First-principles data

[DFT-r2SCAN] La8Ir3Te4Se (space group R-3m), neutral Ir-on-Te antisite (site 2 of 2), 32-atom cell: density of states within about 0.4 eV of the Fermi level = 0.700 states/eV per atom
[MS-PBEl] Ti7Co3 (space group P63mc), neutral Ti interstitial, 40-atom cell: density of states within about 0.4 eV of the Fermi level = 1.131 states/eV per atom
[TM] C26H12Cl4GaSe14 (space group P21/m) (remark: doubtful: the average over energy may be far from the value at the Fermi level itself, and can even change the other way): density of states within about 0.4 eV of the Fermi level = 0.055 states/eV per atom
[DFT-HSE06] MgY2Al (space group P4/mmm, tetragonal), Ga(Al) defect, sublattice concentration 1/8: density of states within about 0.4 eV of the Fermi level = 0.554 states/eV per atom
[DFT-HSE06] TaMo7N8 (space group Cm, monoclinic), V(Mo) (q = 0) defect (site 4 of 5), cell size N_atoms = 32: density of states within about 0.4 eV of the Fermi level = 0.317 states/eV per atom
[DFT-HSE06] Fe2GaC (space group P-6m2, hexagonal), biaxially strained by -2% in the (10-10) plane: density of states within about 0.4 eV of the Fermi level = 0.240 states/eV per atom, largest spin moment on one atom = 1.928 μB
[DFT (LDA)] MnCoGe (space group Pnma), +3.38% shear strain between [100] and [001]: density of states within about 0.4 eV of the Fermi level = 0.800 states/eV per atom, spin polarisation near the Fermi level = -21.08 %, largest spin moment on one atom = 2.829 μB; vs measured: unstrained MnCoGe (Pnma): ordered moment 3.54 μB (for Mn, 1.2 K, neutron powder diffraction)
[DFT-PBEsol] Fe9Al2Pt (space group P-3m1): density of states within about 0.4 eV of the Fermi level = 1.027 states/eV per atom, spin polarisation near the Fermi level = -10.30 %, largest spin moment on one atom = 2.279 μB
[DFT-PBEsol] GeSi12C3 (space group P1, triclinic), V(Si) (q = 0) defect (site 6 of 12), cell size N_atoms = 32 (remark: doubtful: it relaxed to a cell whose proportions differ from the given one's by over 8%): density of states within about 0.4 eV of the Fermi level = 0.154 states/eV per atom
[DFT-PBEsol] YHfCu4 (space group P4/mmm, tetragonal), Ag(Cu) defect (10-fold site), dopant: Ag, 12.5%: density of states within about 0.4 eV of the Fermi level = 0.405 states/eV per atom
[MGGAC] RhPt2AlGa (space group Cmmm, orthorhombic), 2/2 superlattice (remark: doubtful: the k-mesh, or the interpolation on it, may be too coarse): density of states within about 0.4 eV of the Fermi level = 0.253 states/eV per atom
[r2SCAN+SOC] Zr3NbSi4C8 (space group Pm), neutral Si vacancy (site 4 of 4), 32-atom cell (remark: doubtful: the average over energy may be far from the value at the Fermi level itself, and can even change the other way): density of states within about 0.4 eV of the Fermi level = 0.178 states/eV per atom
[DFT-HSE06] La6Sb2AsTe3 (space group P-1, triclinic), Ba(La) defect (next to 2 As, 1 Sb and 3 Te), sublattice concentration 1/18: density of states within about 0.4 eV of the Fermi level = 0.330 states/eV per atom
[DFT (LDA)] TaWSe3Te (space group Imm2, orthorhombic), Cu(i) (q = 0) defect, cell size N_atoms = 24: density of states within about 0.4 eV of the Fermi level = 0.301 states/eV per atom
[DFT-HSE06] Au2Sn3Pb (space group P4_2/mcm, tetragonal) (remark: doubtful: the k-mesh, or the interpolation on it, may be too coarse): density of states within about 0.4 eV of the Fermi level = 0.512 states/eV per atom
[SOGGA] MgSc3S (space group Pm-3m, cubic), Fe(Mg) defect, sublattice concentration 1/8 (remark: doubtful): density of states within about 0.4 eV of the Fermi level = 0.880 states/eV per atom
[DFT-HSE06] Co2Cu5Ni (space group P2/m) (remark: doubtful: the cell isn't fully relaxed): density of states within about 0.4 eV of the Fermi level = 0.233 states/eV per atom, spin polarisation near the Fermi level = -5.81 %, highest zone-centre vibration of the computed cell = 249.4 cm⁻¹, largest spin moment on one atom = 2.266 μB, energy of mixing from CoNi3 and CoCu3 in the R-3m structure = 0.974 meV/atom
[DFT-HSE06] MoCr4Pt (space group F-43m), W substituting for Cr, 1 in 16 (remark: doubtful: the cell isn't fully relaxed): density of states within about 0.4 eV of the Fermi level = 0.658 states/eV per atom
[HSEsol] HfTaPt10 (space group C2/m, monoclinic): density of states within about 0.4 eV of the Fermi level = 0.551 states/eV per atom
[DFT-HSE06] ZrMnP (space group Pnma, orthorhombic): density of states within about 0.4 eV of the Fermi level = 0.381 states/eV per atom, spin polarisation near the Fermi level = -2.22 %, largest spin moment on one atom = 3.043 μB
[DFT-r2SCAN] AuCuIn (space group I4mm), Ni substituting for Cu, 1 in 9: density of states within about 0.4 eV of the Fermi level = 0.317 states/eV per atom
[DFT-r2SCAN] Hf7TiC6N2 (space group Cm, monoclinic): density of states within about 0.4 eV of the Fermi level = 0.141 states/eV per atom
[WC] Ba3SrPt2I2 (space group Pm, monoclinic): density of states within about 0.4 eV of the Fermi level = 0.467 states/eV per atom
[r2SCAN+SOC] TaNb5Ir2 (space group P-4m2, tetragonal), Nb(Ir) (q = 0) defect, cell size N_atoms = 32: density of states within about 0.4 eV of the Fermi level = 0.660 states/eV per atom